Within PBE+D3, LiNbO3-type ZnGeO3 (ε_biax = -2% in the (0001) plane) is found to have a direction-averaged hole mass m_h (harmonic mean) of 2.119 m₀, an energy difference ΔE with respect to the unstrained lattice of 11.12 meV per atom and a mean in-plane normal stress in the tension-positive convention of -9.159 GPa. Within rev-vdW-DF2, orthorhombic ordered TiNI0.5Cl0.5 in Pmm2 is found to have a ΔH_f of -1.48 eV atom⁻¹. Within r²SCAN+rVV10, monoclinic (Cl3)(AsF6) in P2/c is found to have a net magnetic moment μ of 0.00 Bohr magnetons per atom. rosiaite-type PbSb2O6 was studied in DFT (PBEsol) (remark: doubtful), where its lattice thermal conductivity at 300 K, averaged over x, y and z equals 5.445 W/m·K, its phonon thermal conductivity perpendicular to the c-axis at 300 K equals 6.886 W/m·K, its c-axis lattice thermal conductivity at 300 K equals 2.564 W/m·K and its mean κ_lat of the monoisotopic crystal at T = 300 K equals 5.470 W/m·K. Within r2SCAN meta-GGA, SrCuMn2O6 in C2/m is found to have a mass density of 4.61 g/cm³ and an atomization energy per atom of 4.97 eV atom⁻¹. Within DFT (PBEsol), NiAs-type NiSe is found to have a cell volume per atom of 14.7 Å3/atom. In the lab, NiSe (P63/mmc) shows a volume of 15.51 Å³/atom (diffraction). Within vdW-DF-C09, tetragonal TiCd in P4/nmm is found to have a density of states within about 0.2 eV of the Fermi energy of 0.577 states/eV per atom. Li2ZrN2 in P-3m1 (-1.6% biaxial strain in the (0001) plane) was studied in MACE-MPA-0 (machine-learned potential), where its energy difference ΔE with respect to the unstrained lattice equals 6.264 meV per atom and its mean in-plane normal stress in the tension-positive convention equals -6.119 GPa. Within DFT (PBEsol), trigonal MnZnTe2 in P-3m1 (remark: not the ground state) is found to have a lowest optical phonon frequency at Γ (imaginary shown as negative) of 83.11 1/cm. Within SevenNet-l3i5+D3(BJ) (machine-learned potential), trigonal Mg3Sb2 in P-3m1 is found to have a ΔH_f of -0.34 eV atom⁻¹. In experiments on it, the formation enthalpy is -68 kcal/mol, or -0.59 eV/atom. Within r²SCAN+U, rhombohedral CsYCoO4 in R-3 is found to have a mass density of 4.14 g/cm³. Within r²SCAN+rVV10, Tl2Ni2Te3 in I4/mmm (remark: the magnetic order is undecided) is found to have a net magnetic moment μ of 0.00 Bohr magnetons per atom. triclinic MnBr3 in P-1 was studied in r²SCAN+rVV10, where its cell volume per atom equals 27.3 Å3/atom. orthorhombic Na2SiN2 in Ibam was studied in r2SCAN meta-GGA, where its ε(0) equals 23.7. Within r²SCAN+rVV10, rock-salt CuCl is found to have an incompressibility of 72 GPa. Measurements on CuCl (F-43m) find a bulk modulus of 38.1 GPa (powder, high-pressure neutron diffraction). Ca3Cu2O4Br2 in I4/mmm was studied in r2SCAN meta-GGA, where its optical transmission window width above the lowest-energy plasmon equals 0.00 eV, its spectral width of the hyperbolic region equals 1.10 eV, its CIELAB chroma equals 14, its CIE L* equals 36, its CIELAB red–green component equals 13 and its CIELAB yellow-blue coordinate b* equals 3.